First-principles data

Bi$_{2}$InMn [I$\bar{4}$2d], double counting: fixed, kelvin: 600
functional: PBEsol+DMFT at 600 K with a fixed double counting
magnetic ions' share of the states at the poorer edge of the gap by DMFT, taken as 0 if there is no gap or a wide band sets it: 0.0 %

F$_{4}$HgOTa [P$\bar{1}$]
functional: r2SCAN+rVV10
density: 7.32 g/cm³
energy above competing phases: 22 meV/atom
cohesive energy: 5.04 eV/atom

alpha-NaFeO2 [R-3m]
functional: r²SCAN
largest atomic moment: 3.90 μB
magnetisation: 0.00 T
lead of parallel spins over the best other order: -18 meV per magnetic atom
observed: saturation moment per atom 1.25 μB (in a saturating field, pulsed-field magnetization to 25 T); NaFeO2 (β, Pna21): ordered moment 4.2 μB (for Fe, 290 K)

Li$_{7}$NOTe [Ima2]
functional: r²SCAN
density: 2.76 g/cm³
energy above competing phases: 21 meV/atom
cohesive energy: 3.22 eV/atom

Al$_{2}$C$_{2}$Li [P$\bar{3}$m1]
functional: PBE
density: 2.52 g/cm³
energy above competing phases: 239 meV/atom
cohesive energy: 4.71 eV/atom
states at Fermi level: 0.57 per eV per atom

Nb4ReRu3 [Im-3m]
functional: r²SCAN
magnetic moment: 0.00 μB per atom

Ba$_{2}$Cd$_{2}$KPb$_{4}$ [Cmcm], no spin
functional: r²SCAN
formation energy: -0.43 eV per atom

ZrRu2 [P63/mmc]
functional: SCAN
formation energy: -0.48 eV per atom

BInN$_{2}$ [R$\bar{3}$m]
functional: HSE06
formation energy: -0.31 eV per atom

MoSSe [Cm], 2D form, 2 layers
functional: PET-MAD-S 1.6+D3(BJ) (machine-learned potential)
cleavage energy: 0.45 J/m²

RbPmF4 [P4/mmm]
functional: HSE06
remark: 4f levels left out
calculated least direct gap: 8.84 eV

InBF4 [Pnma]
functional: r2SCAN+rVV10
density: 3.78 g/cm³
cohesive energy: 4.82 eV/atom

CaS$_{2}$Sn [P4/nmm]
functional: r2SCAN+rVV10
formation energy: -1.44 eV per atom

Cl$_{3}$CuV [P6$_{3}$/m]
functional: r2SCAN+rVV10
formation energy: -1.27 eV per atom

AsGeTe [P$\bar{3}$m1]
functional: HSE06
calculated band gap: 0.00 eV

BaCl$_{3}$Cs [Pnma]
functional: r2SCAN+rVV10
density: 3.64 g/cm³
cohesive energy: 4.11 eV/atom

CaGeI$_{4}$ [P2$_{1}$/m]
functional: HSE06
calculated band gap: 3.10 eV

Ni$_{8}$ScSn$_{4}$Tm$_{3}$ [Pm$\bar{3}$m]
functional: r2SCAN, quasi-harmonic to first order
mean linear thermal expansion at 300 K by r2SCAN: 17.0 10⁻⁶/K
mean linear thermal expansion from 300 to 1000 K by r2SCAN: 17.5 10⁻⁶/K
mean Grüneisen parameter at 300 K by r2SCAN: 2.56
thermal pressure coefficient at 300 K by r2SCAN: 6.55 MPa/K

B$_{4}$N$_{4}$Rb$_{2}$S [P6$_{3}$/mmc]
functional: r²SCAN
calculated band gap: 1.70 eV

CHf$_{2}$N$_{2}$Ti [P3m1]
functional: PBEsol
resistivity from phonons at 300 K (in the basal plane): 15.54 μΩ cm
resistivity from phonons at 300 K (along c): 20.87 μΩ cm
electrons' mean free path at 300 K: 6.023 nm

indium sesquioxide [P$\bar{3}$m1]
functional: r²SCAN
electron effective mass: 0.17 electron masses
observed: In2O3 (cubic, Ia-3): electron mass 0.3 m_e

FLi$_{5}$Mg$_{3}$MoO$_{8}$ [P31m]
functional: r²SCAN
magnetic moment: 0.00 μB per atom

CoH$_{3}$Na [Pm$\bar{3}$m]
functional: PBE
magnetic moment: 0.00 μB per atom

Cl$_{6}$CoPd$_{2}$ [C2/m]
functional: r2SCAN+U
density: 3.91 g/cm³
energy above competing phases: 53 meV/atom